## Na2Li2BaSr3H12 (space group P-4m2, No. 115)
GGA-PBE results
ρ_calc: 3.056 g/cm3
average nearest-neighbor distance ⟨dNN⟩: 2.096 Å
a-axis lattice constant: 5.662 Å
c-axis length: 8.003 Å
average bond length from Ba to its 12 closest atoms: 2.863 Å
average bond length from Sr to its 12 closest atoms: 2.822 Å

## La2Ni12P5 (space group P2_1/m, No. 11)
r²SCAN results
ΔEf: -0.7 eV atom⁻¹

## B2O3 (space group I-42d)
r²SCAN results
cell volume per atom: 53 Å³ per atom
experiment: B2O3 (P3121): volume = 9.05 Å³/atom (diffraction)

## Ti2HfCN2 (space group I4/mmm, No. 139)
MACE-MPA-0 (machine-learned potential) results
cell volume per atom: 11 Å³ per atom

## TlCrVCl6 (space group C2/m, No. 12)
r²SCAN+U results
energy change from FM to the most stable non-FM ordering: -58 meV per magnetic atom

## wurtz-kesterite Cu2ZnGeS4
HSE06 with spin-orbit coupling results
calculated Eg: 2.0 eV
experiment: Cu2ZnGeS4 (wurtz-stannite, Pmn21): band gap = 2.25 eV (direct)

## Sr2TiMnO6 (space group Fm-3m, No. 225), Ti(Sr)^×, cell size N_atoms = 40
GGA-PBEsol results
remark: not the ground state
average outward breathing displacement of the defect's nearest neighbours: -0.051 Å
greatest distance moved by any host atom: 0.430 Å

## ScAlO3 (space group R3c)
r²SCAN results
ΔEf: -3.5 eV atom⁻¹

## TlTaSe3 (space group Pnma)
HSE results
calculated Eg: 0.6 eV

## PbV3O6(PO4) (space group Pna2_1, No. 33)
r²SCAN+U results
remark: the magnetic order is undecided
highest magnetic moment on any atom: 0.75 μ_B
magnetisation μ0M: 0.10 T

## Lu2Po2Se (space group R-3m)
r²SCAN+rVV10 results
ΔEf: -1.4 eV atom⁻¹

## 3R-MoSe2 (space group R3m), sheet, 5 layers
PET-OMat-S+D3(BJ) (machine-learned potential) results
energy of cleavage: 0.5 J/m²

## Y3ScB8 (space group P6/mmm, No. 191)
GGA-PBEsol results
bulk modulus K: 178 GPa

## MnZnO3 (space group R32, No. 155), +3% biaxial (0001) strain at constant perpendicular cell length
GGA-PBEsol results
remark: doubtful
electron effective mass m*: 3.14 m_e

## KBiS2 (space group P2_1/c, No. 14)
r²SCAN+rVV10 results
cell volume per atom: 27 Å³ per atom
experiment: KBiS2 (R-3m): volume = 27.18 Å³/atom (293 K, diffraction)

## GaBNP (space group P3m1, No. 156), +1.5% biaxial strain parallel to (0001)
GGA-PBEsol results
out-of-plane strain ε⊥ for the (0001) orientation: -0.325 %